| Compound | Space group | System | Functional | Remark | Result | measured |
|---|---|---|---|---|---|---|
| Al3IrLa3Ge2 | #189 | - | DFT (r2SCAN) | - | intraband plasma frequency 2.44 eV; square root of the mean-square Fermi velocity 4.34 ×10⁵ m/s; ρλ 36.6 ×10⁻¹⁶ Ω m²; smallest principal plasma frequency 2.17 eV; maximum Drude plasma frequency 2.91 eV; best-axis ρλ 23.5 ×10⁻¹⁶ Ω m² | - |
| Co6La12Li | #204 | - | PBEsol+DMFT at 600 K with a fixed double counting, paramagnetic | - | theoretical paramagnetic-phase band gap from dynamical mean-field theory 0.0 eV; effective mass enhancement from dynamical mean-field theory 1.14; Sommerfeld coefficient γ per formula unit from DMFT 66.6 mJ/(mol K²); highest DMFT-calculated instantaneous local moment along the quantization axis 1.45 μ_B; largest persistent on-site moment along one axis in the paramagnetic DMFT solution 0.17 μ_B | - |
| LiCdBi | F-43m | - | r2SCAN+D4 | - | crystal density 6.85 g/cc; energy above the convex hull of competing phases -39 meV atom⁻¹; DOS(EF) 0.00 per eV per atom | - |
| tetragonal magnesium fluoride | - | started as Pnnm | PET-MAD-S 1.6+D3(BJ) (machine-learned potential) | - | average volume per atom 11 Å³ per atom | volume 10.73 Å³/atom (diffraction) |
| ZnNiGe | #216 | - | DFT (r2SCAN) | - | interband ε2 at 0.5 eV 25; interband ε2 at 0.75 eV 28; interband ε2 at 1 eV 11; interband ε2 at 1.25 eV 5.7; interband ε2 at 1.5 eV 3.6; interband ε2 at 2 eV 7.9 | - |
| Zr4GeSb7 | #6 | 121Sb Mössbauer resonance | DFT (r2SCAN) | - | mean isomer shift δ with respect to InSb 0.13 mm/s | - |
| ordered Ba0.5Ca0.5TcO4 | #164 | - | hybrid DFT (HSE06) | - | theoretical bandgap 1.7 eV | - |
| IrHo3 | #62 | - | DFT (r2SCAN) | - | nearest-neighbour bond length d(Ho–Ir) 2.72 angstrom | - |
| TmPm2Cs3Te6 | #12 | - | r2SCAN+rVV10 | - | electron effective mass along the b axis 0.41 mₑ; effective electron mass in the a direction 0.42 mₑ; conduction-band effective mass normal to the (001) plane 0.62 mₑ | - |
| Al10Ga2BeZn5O24 | #5 | - | DFT (r2SCAN) | - | bulk modulus B0 211 GPa | - |
| PdTa2Se2S4 | #12 | at 300 K | r2SCAN+rVV10 | - | frequency at which the normalised accumulated lattice thermal conductivity for 100 nm crystallites reaches 50% 62 cm^-1; frequency at which the normalised accumulated lattice thermal conductivity for 100 nm crystallites reaches 90% 154 cm^-1 | - |
| Pm-3m Sc3InN(100) on Pm-3m KZnF3(100) | - | - | r2SCAN+rVV10 | this method failed a lab check: work of separation | work of interfacial separation 2.14 J m⁻² | - |
| Pt2RuCr | #123 | - | DFT (r2SCAN) | - | μ_Cr 2.80 μ_B; μ_Ru -0.91 μ_B; μ_Pt -0.14 μ_B | - |
| MoLiO3 | #161 | - | DFT (r2SCAN) | - | t_max (frontier d bands) 0.426 eV; spread in frontier d-orbital energies εd 0.20 eV; frontier d-band width W 3.34 eV; electronic dimensionality from the connectivity of the dominant hopping integrals 3 | - |
| V2Y2O7 | #2 | at 600 K | r2SCAN+U | - | frequency at which the normalised accumulated lattice thermal conductivity for 100 nm crystallites reaches 50% 68 cm^-1; frequency at which the normalised accumulated lattice thermal conductivity for 100 nm crystallites reaches 90% 238 cm^-1 | - |
| NaGeSbO5 | #15 | - | hybrid DFT (HSE06) | - | theoretical smallest direct gap 4.14 eV; theoretical Eg (with SOC) 4.14 eV; theoretical lowest direct energy gap with spin–orbit effects 4.14 eV | - |